formula  symmetry  case  method  remark  result  experimental value
FeAlGe  P4/nmm  -  HSE06  -  average DOS within approximately ±0.4 eV of the Fermi level 0.314 states/eV per atom  -
Mn3Pt  Pm-3m, cubic  -  HISS  -  average DOS within approximately ±0.4 eV of the Fermi level 0.339 states/eV per atom; spin polarization around the Fermi energy -24.36 %; largest on-site spin moment 4.459 μ_B  ordered moment 3 μB (for Mn, give or take 0.3, at 77 K, by neutron diffraction, on a powder)
Mo5Ta6W  C2/m, monoclinic  Mo-site vanadium (site 3 of 3), on 1 of 10 sublattice sites  PBEsol  -  average DOS within approximately ±0.4 eV of the Fermi level 0.817 states/eV per atom  -
Ge2PtRh  Pmn21, orthorhombic  Rh-site Ru, on 1 of 8 sublattice sites  r2SCAN  -  average DOS within approximately ±0.4 eV of the Fermi level 0.218 states/eV per atom  -
C12H16Cl2AuN4O2  P-1, triclinic  -0.8% equibiaxial strain in (001)  r²SCAN+D3(BJ)  doubtful: the average over energy may be far from the value at the Fermi level itself, and can even change the other way  average DOS within approximately ±0.4 eV of the Fermi level 0.073 states/eV per atom  -
Cr5Os2S8W  P1, triclinic  -  TASK  -  average DOS within approximately ±0.4 eV of the Fermi level 0.435 states/eV per atom  -
Al2As3B3Sb2  C2, monoclinic  -  SCAN+rVV10  -  average DOS within approximately ±0.4 eV of the Fermi level 0.080 states/eV per atom  -
TaVIr2  I4/mmm  -  r2SCAN  -  average DOS within approximately ±0.4 eV of the Fermi level 0.925 states/eV per atom  -
Au3Pd4Y  Pmma, orthorhombic  Au-site Ag (site 2 of 3), on 1 of 12 sublattice sites  PBEsol  -  average DOS within approximately ±0.4 eV of the Fermi level 0.354 states/eV per atom  -
Y2ZnAl  Amm2  neutral Zn vacancy, 24-atom cell  BEEF-vdW  -  average DOS within approximately ±0.4 eV of the Fermi level 1.101 states/eV per atom  -
CuPY  I41md, tetragonal  Y-site La, on 1 of 10 sublattice sites  PBEsol  -  average DOS within approximately ±0.4 eV of the Fermi level 0.434 states/eV per atom  -
Sc3Ir2NiSn3  P-62m  In substituting for Sn, 11.1% In  PBEsol  -  average DOS within approximately ±0.4 eV of the Fermi level 0.390 states/eV per atom  -
BNi2  I4/mcm, tetragonal  -  r2SCAN  -  average DOS within approximately ±0.4 eV of the Fermi level 0.619 states/eV per atom  -
CoGeSc2Si  C2/m, monoclinic  Sc-site Zr (6-fold site), on 1 of 12 sublattice sites  HISS  -  average DOS within approximately ±0.4 eV of the Fermi level 0.376 states/eV per atom  -
HfSe4Te4W3  Pmm2, orthorhombic  -  r2SCAN  -  average DOS within approximately ±0.4 eV of the Fermi level 0.305 states/eV per atom  -
F6Fr2Hg  Fm-3m, cubic  neutral Hg interstitial, supercell size: 36 atoms  HSE06  doubtful: the average over energy may be far from the value at the Fermi level itself, and can even change the other way  average DOS within approximately ±0.4 eV of the Fermi level 0.452 states/eV per atom  -
CoRu5Ta2  I4/mmm, tetragonal  -  LDA  -  average DOS within approximately ±0.4 eV of the Fermi level 1.059 states/eV per atom  -
NiPd3Sb6Sn2  R-3, rhombohedral  +1.5% equibiaxial strain in (10-10)  BEEF-vdW  -  average DOS within approximately ±0.4 eV of the Fermi level 0.439 states/eV per atom  -
Zr3Ag  Pm-3n  -  AM05  -  average DOS within approximately ±0.4 eV of the Fermi level 1.180 states/eV per atom  -
TiZn4Zr  F-43m, cubic  Zn-site In, on 1 of 16 sublattice sites  PBEsol  -  average DOS within approximately ±0.4 eV of the Fermi level 0.747 states/eV per atom; spin polarization around the Fermi energy -17.95 %; total spin magnetic moment of the cell 7.214 μ_B; largest on-site spin moment 1.184 μ_B  -
Cu3Ni  I4/mmm, tetragonal  -  LDA  -  average DOS within approximately ±0.4 eV of the Fermi level 0.587 states/eV per atom  -
GeNi2Pt2Si  P4mm, tetragonal  -  optB88-vdW  -  average DOS within approximately ±0.4 eV of the Fermi level 0.215 states/eV per atom  -
CdFe2Ti8Zn  I4/mmm, tetragonal  -  r²SCAN+rVV10  -  average DOS within approximately ±0.4 eV of the Fermi level 0.697 states/eV per atom  -
Zr3Ti2TaN6  C2/m  P substituting for N (site 2 of 2), 1 in 18  SG4  -  average DOS within approximately ±0.4 eV of the Fermi level 0.403 states/eV per atom  -